Computed values

Compound	Space group	System	experimental value	Method	Remark	Result
CsLiSnBr4Cl2	C2	-3% biaxial strain in the (001) plane	-	HSE06	-	V/N 35.3 Å3/atom
Sr6ZnRu2O12	C2/m	-	-	r2SCAN	-	ΔE_f -2.41 eV atom⁻¹
CrFe2AlB4	Pmmm	-	-	r2SCAN	-	product of resistivity and electron mean free path along the least favourable axis 36.1 ×10⁻¹⁶ Ω m²
Gd5Ge3C	P63/mcm	-	-	r2SCAN	-	magnetization M 0.00 μB/atom
Fe2Zn3	P-3m1	-	-	r2SCAN	without LO-TO splitting	top zone-centre optical mode 279 1/cm
LiHoP4O12	C2/c	-	-	r2SCAN	-	mean Li Bader volume 3.1 Å3; mean Ho Bader volume 12.8 Å3; mean P Bader volume 2.8 Å3; mean O Bader volume 15.8 Å3
BaAl2O(BO3)2	R32	-	optical gap = 6.19 eV	HSE06	-	calculated E_g^dir 6.42 eV; ρ 3.02 g cm⁻³; decomposition energy ΔE_d (compound minus competing phases) 2 meV/atom
bixbyite lanthana	-	W incorporated on the La sublattice (W(La)) (site 1 of 2), 1 in every 16 substituted	-	DD-r2SCANH	doubtful: differences from other cells or methods may come from unequal k-meshes, smearings or other settings	largest on-site spin moment 1.836 μ_B
Na3ScBr6	P-31c	at 300 K	-	r2SCAN+rVV10	-	κ_L along a 0.50 W/mK; lattice contribution to the b-axis thermal conductivity 0.50 W/mK; c-axis lattice thermal conductivity 0.64 W/mK
Ti3OsB4	Pmmm	-	-	r2SCAN	-	ΔE_f -1.03 eV atom⁻¹
Sn3Te2S	C2/c	-	-	r2SCAN+rVV10	-	mean Sn Bader volume 24.8 Å3; mean Te Bader volume 36.6 Å3; mean S Bader volume 27.9 Å3
YCd3	Cmcm	-	-	r2SCAN+rVV10	-	elongation of the crystal's equilibrium form 1.04; flatness of the minimum-surface-energy crystal shape 1.05; surface area fraction of the dominant form on the equilibrium crystal shape 29 %; weighted surface energy of the Wulff shape 1.10 J/m²; 5 nm particle formation energy -0.136 eV atom⁻¹; ECS sphericity 0.95
VPdPt2	I4/mmm	-	-	r2SCAN	-	ΔE_f -0.49 eV atom⁻¹
CaZn2As2	P-3m1	Zn-on-As antisite (Zn(As))	-	r2SCAN with HSE06 band edges	-	zero-phonon line for electron capture in charge state 0 0.72 eV; relaxation energy E_rel (electron capture, initial charge 0) 0.23 eV; average phonon energy for electron capture in charge state 0 21 meV; lower bound on the HR factor for electron capture at charge 0 11.0; classical electron capture barrier for charge state 0 0.27 eV; emission maximum assuming radiative electron capture by a center of charge 0 0.50 eV
Sr6GaN5	P63/mcm	at 300 K	-	r2SCAN	-	cubic force at classical thermal amplitudes (% of harmonic) 18; percent of heat-carrying phonon scattering due to four-phonon processes 9; 100 × κ_C/(κ_P + κ_C) 10
RhZn2Ga	P6_3/mmc	(0001) surface plane, t_film = 7.9 Å	-	HSE06	doubtful	D(E) averaged from about 0.2 eV below to about 0.2 eV above E_F 0.377 states/eV per atom